For niobium (Nb), the first ionization potential is 652 kJ/mol.

The first ionization potential of the cadmium (Cd) atom is 868 kJ/mol.

The element helium (He) has a first ionization potential of 2372 kJ/mol.

The element tungsten (W) has a first ionization potential of 759 kJ/mol.

For plutonium (Pu), the first ionization potential is 581 kJ/mol.

The first ionization potential of the palladium (Pd) atom is 804 kJ/mol.